r2SCAN+rVV10 gives CrSeCl in F-43m a formation enthalpy of -1.17 eV/atom.

r2SCAN with independent particles and r2SCAN's gap, at long wavelengths gives RhSbTe in P213 (gap: own, wavelength: 589, thickness: 500) a n(0) (IPA) of 4.81 and a long-wavelength birefringence in the independent-particle approximation of 0.000.

r2SCAN predicts that cubic NaMg2Au in No. 225 has a transparency bandwidth above the lowest plasmon energy of 0.00 eV, a hyperbolic window width ΔE of 0.00 eV, a chroma of 42, a L* value of 76, a CIE a* of 41 and a color coordinate b* of -10.

r2SCAN predicts that cubic CaMgSi (calcium magnesium silicide) in No. 216 has a clamped-ion permittivity ε_∞ computed with the r2SCAN functional of 10.94.

As measured, unstrained AlN (P63mc) has a volume of 10.43 Å³/atom (diffraction). PET-MAD-S 1.6+D3(BJ) (machine-learned potential) gives w-aluminium nitride (biaxial ε_∥ = +1%, (0001) plane) an average volume per atom of 10.4 Å3/atom.

In experiments on GaSe (P63/mmc), the volume is 24.24 Å³/atom (diffraction). r2SCAN+D4 gives GaSe in C2/m an average volume per atom of 27.4 Å3/atom.

r2SCAN+rVV10 gives hexagonal BaSi3 in No. 194 an average volume per atom of 23.1 Å3/atom.

PBEsol+U+V (U and V by linear response) gives KCuCoO3 in C2/c (element: Co) a maximum local magnetic moment (PBEsol+U+V) of 1.75 μ_B.

PBEsol gives tetragonal RuCuTi2 in No. 123 a formation enthalpy of -0.39 eV/atom.

r2SCAN+U+rVV10 gives orthorhombic LiMnCl4 in No. 43 an average volume per atom of 20.8 Å3/atom.

PBEsol, from the optical spectrum gives rhombohedral Au5Ga4Sb3 in No. 166 (wavelength: 633, thickness: 10) a free-carrier plasma energy of 5.73 eV.

HSE06 gives Hg2AsBr in Pmma a calculated band-gap energy of 1.16 eV.

r2SCAN gives tetragonal Sr2MgO2Cl2 in No. 139 an average volume per atom of 18.0 Å3/atom.

Experimentally, BN (hexagonal, P63/mmc) has a band gap of 5.9 eV. vdW-DF-cx gives BN in P42/mnm a calculated band-gap energy of 4.71 eV.

r2SCAN predicts that PbCu2S2 in I4/mmm has a formation enthalpy of -0.33 eV/atom.

revPBE gives cubic AgCuPt in No. 216 a lowest zone-centre optic mode frequency (negative when imaginary) of 124.9 1/cm.

VASP (PBEsol with hybrid band edges) predicts that GaAs with 30% AlAs, doped with 10^19.75 cm⁻³ Be, grown at 900 °C with anion share 0.6 has a supersaturation expressed as a chemical potential difference of -0.103 eV.

r2SCAN+D4 predicts that TeClF5 in P-1 has an average volume per atom of 17.5 Å3/atom.

HSE06 predicts that Cs2Na4Te3 in I4/mmm has a calculated band-gap energy of 2.78 eV.

Experiment gives SrSi (Cmcm) a volume of 27.64 Å³/atom (diffraction). optB88-vdW predicts that orthorhombic SrSi (strontium monosilicide) in No. 63 has an average volume per atom of 27.4 Å3/atom.

PBEsol predicts that A15 Mo3Ge (in the Mo3Si lattice) has an average nearest-neighbor distance of 2.503 Å and an average distance from the Ge site to its 12 nearest neighbors of 2.719 Å.

rev-vdW-DF2 gives a sheet of bulk Janus 3R-MoSSe (3 monolayers) a cleaving energy of 0.53 J m⁻².

r2SCAN gives NbTcB2 in Amm2 an average volume per atom of 10.6 Å3/atom.

When Li3Ni2SbO6 (C2/m) is measured, the ordered moment is 1.62 μB (for Ni, low-temperature neutron powder diffraction). r2SCAN predicts that Li3Ni2SbO6 in C2/m has a maximum local magnetic moment of 1.63 μ_B, a volume magnetization μ_0M of 0.00 T and an energy change from FM to the most stable non-FM ordering of -2.8 meV per magnetic atom.

Our DFT code (PBEsol) gives the Ru(0001) surface with 3 added N and 2 added H (configuration 491325) an energy change from the start of -0.96 eV.

r2SCAN predicts that cubic LiPtCd2 in No. 225 has a density of 10.37 g/cm³, a decomposition energy (negative if stable) of -46 meV/atom, a cohesive energy of 2.82 eV/atom and a density of states at the Fermi level of 0.31 per eV per atom.

r2SCAN+rVV10 gives cubic LiAgTe in No. 216 a shear modulus of elasticity of 15.4 GPa and an elastic modulus (E) of 41.3 GPa.

DD-r2SCANH with spin-orbit coupling predicts that BaMg2N2 in P-3m1 has a calculated band-gap energy of 2.30 eV.

HSE06 predicts that delafossite CuRhO2 in R-3m has a calculated E_g^dir of 3.04 eV and a density of 7.07 g/cm³.

Our DFT code (r2SCAN) gives a sample of CdTe grown at 400 °C (anion share 1) with 10^18 Cu and 10^19 S dopant atoms per cubic centimeter a decimal logarithm of the hole number density per cubic centimetre of 17.53 and a supersaturation expressed as a chemical potential difference of -0.329 eV.

r2SCAN+rVV10 gives Li2Mg3(CN2)3(N3)2 in C2/m a density of 2.27 g/cm³, a decomposition energy (negative if stable) of 52 meV/atom and a cohesive energy of 5.02 eV/atom.

r2SCAN+rVV10 gives tetragonal RbCu3P in No. 129 a magnetization M of 0.00 μ_B/atom.